DFT results

Calculations on GeSiS3 (P21/c) with r2SCAN+rVV10 yield a Ge RMS displacement per axis at 298 K of 0.139 angstrom, a Si RMS displacement per axis at 298 K of 0.108 angstrom and a S RMS displacement per axis at 298 K of 0.125 angstrom. With DFT-HSE06, we obtain for C2H18CoN2O12S2 (P-1) a calculated energy band gap of 5.04 eV. With DFT-r2SCAN, we obtain for SrTiF6 (Fm-3m) (remark: has imaginary modes; without LO-TO splitting) a highest optical phonon frequency at Γ of 643 cm⁻¹. With DFT-HSE06, we obtain for MnCo2Sn (Fm-3m) (remark: doubtful) a cell volume per atom of 15.0 A^3/atom. As measured, it has a volume of 13.57 Å³/atom (diffraction).